Computed values

## Cs7Np3O6Cl12 (I-43d)
DFT-HSE06 results
computed gap of one spin: 3.77 eV

## WRu2Cu (Fm-3m)
PET-OMat-S (machine-learned potential) results
shear modulus (Hill average): 74.06 GPa
Young's modulus (Hill average): 202.2 GPa
elastic constant C11: 394.0 GPa
elastic constant C12: 126.7 GPa
elastic constant C13: 230.4 GPa
elastic constant C33: 291.1 GPa

## SrPd2Ga5 (Immm)
DFT-r2SCAN results
bulk modulus: 79 GPa

## V2Fe3Pt3 (Pmmm)
DFT-r2SCAN results
bulk modulus: 190 GPa

## C22H30O4S2Si2 (P-1)
DFT-HSE06 results
computed least direct gap: 3.25 eV
computed band gap with spin-orbit coupling: 3.25 eV

## half-Heusler LiGaSi
r2SCAN shifted to the HSE06 gap results
refractive index at long wavelengths: 3.97
electronic permittivity: 15.7
refractive index at 589 nm: 5.76
onset of direct absorption at 1 per μm: 2.14 eV
computed onset above band gap: 1.59 eV
onset of direct absorption at 10 per μm: 2.16 eV

## Sr3FeScO6 (R-3c), T/K = 600
r2SCAN+U results
cubic forces at classical thermal displacements percent of harmonic: 19
four phonon percent of heat carrying phonons scattering: 12
tunnelling percent of conductivity: 26

## anti-K2NiF4-type Ca4P2O, electrons
r2SCAN + spin-orbit coupling results
Seebeck coefficient at 600 K (doping 1e+18 per cm³): -466 μV/K
Seebeck coefficient at 600 K (doping 1e+19 per cm³): -272 μV/K
Seebeck coefficient at 600 K (doping 1e+20 per cm³): -108 μV/K

## FeBr2 (P-3m1)
BEEF-vdW results
spin moment of Fe: 3.52 μB
expt.: ordered moment 3.9 μB (for Fe)

## ZnNiF5 (P21/c)
r2SCAN+U results
elastic constant (C46): 13.9 GPa

## ordered HgS0.4Te0.6 (I-4m2)
LAK results
volume: 34 Å³ per atom

## CdZn4S5 (P3m1)
DFT-r2SCAN results
remark: signs depend on the cell's orientation
piezoelectric strain coefficient (d15): -6.1 pC/N
piezoelectric strain coefficient (d22): 1.3 pC/N
piezoelectric strain coefficient (d31): -1.5 pC/N
piezoelectric strain coefficient (d33): 2.3 pC/N

## In0.6875Al0.3125P–InAs0.625P0.375 heterointerface grown on InP(001)
HSE06 + spin-orbit coupling results
electron barrier from the first layer into the second: -0.712 eV
hole barrier from the first layer into the second: -0.426 eV
computed first layer's gap: 1.835 eV
computed second layer's gap: 0.697 eV

## Ba2CdAs2 (Cmc21)
r2SCAN+rVV10 and r2SCAN results
largest longitudinal e: 0.51 C/m²
largest longitudinal d: 17.7 pC/N
largest shear d: 29.0 pC/N
size of hydrostatic d: 1.9 pC/N
largest longitudinal g: 106 mV m/N
largest thickness coupling k2: 3.1 %

## SrCd5Cl12 (C2/m)
r2SCAN+rVV10 results
nearest neighbours (Cd–Cl): 2.63 Å
nearest neighbours (Sr–Cl): 2.86 Å

## V2Ni2Pd (P4/mbm)
DFT-r2SCAN results
states at the Fermi level: 0.46 per eV per atom

## Ca8Sb4H2O (I4/mmm)
DFT-r2SCAN results
volume: 24 Å³ per atom

## SrMnPF (P4/nmm)
DFT-r2SCAN results
density: 4.37 g/cm³
energy above competing phases: -48 meV/atom
cohesive energy: 4.58 eV/atom

## ordered Sc2Se0.5S2.5 (C2/m), vacant Se site
DD-RSH-CAM results
remark: further charges may be stable
transition level above valence band (+2/+1): 1.21 eV
transition level below conduction band (+2/+1): 0.07 eV
transition level above valence band (+1/0): 1.26 eV
transition level below conduction band (+1/0): 0.02 eV

## olivine Fe2GeS4
DFT-r2SCAN results
elastic constant (C44): 23.2 GPa
elastic constant (C55): 28.1 GPa
elastic constant (C66): 23.9 GPa

## MnFe6Co5 (Cmmm)
r2SCAN + spin-orbit coupling results
spin magnetisation: 2.46 T

## Sr2CoAuIn4 (Amm2)
DFT-PBEsol results
density of states within about 0.2 eV of the Fermi level: 0.614 states/eV per atom

## SiSbAs (Pbam)
DFT-r2SCAN results
volume: 28 Å³ per atom

## YBiSe3 (R3m)
DFT-r2SCAN results
powder d: 81.2 pm/V
largest d with pump and harmonic polarised alike: 118 pm/V
Miller ratio: 0.129 pm/V

## Ta2.5V2.5Ge3 (I4/mcm), random alloy
DFT-r2SCAN results
energy of formation: -0.4 eV per atom

## CuRh2Te4 (Fd-3m), (110) slab
DFT-r2SCAN results
surface energy: 0.7 J/m²

## TaNiAs (P63/mmc)
DFT-r2SCAN results
lowest optical phonon at the zone centre (negative if imaginary): 72.63 cm⁻¹

## NiAl(110) [Pm-3m]/ZrSe3(001) [P21/m]
r2SCAN+rVV10 results
shortest distance across: 2.43 Å
interface dipole: -0.0242 eV

## Zr2Ti3Ge4 (P21/c)
DFT-r2SCAN results
states at the Fermi level per eV per atom of its element (Zr 4d): 0.71
states at the Fermi level per eV per atom of its element (Ti 3d): 1.13
states at the Fermi level per eV per atom of its element (Ge 4s): 0.007
states at the Fermi level per eV per atom of its element (Ge 4p): 0.096

## Ca3GeO (Pnma)
r2SCAN + spin-orbit coupling results
remark: The undoped crystal's own electrons and holes change the coefficient by 10 μV/K or more up to 10¹⁸ per cm³ at 600 K and up to 10¹⁹ at 900 K, and the second set's often at heavier doping and lower temperature too. Those values hang on the gap, and on giving electrons and holes the same relaxation time. r2SCAN usually makes a gap too narrow. HSE06 gives these bands a gap of 0.65 eV
undoped Seebeck coefficient with scattering by density of states (900 K): 35 μV/K

## TiSe/6H-SiC(0001) metal-semiconductor junction
DFT-r2SCAN results
interface energy: 1.84 J/m²

## In2S3 (I41/amd), Zr substitutional on In, 16h position, fractional coordinates 0, 0.02, 0.67
r2SCAN with HSE06 band edges results
remark: further charges may be stable
transition level above valence band (+1/0): 1.85 eV
transition level below conduction band (+1/0): 0.02 eV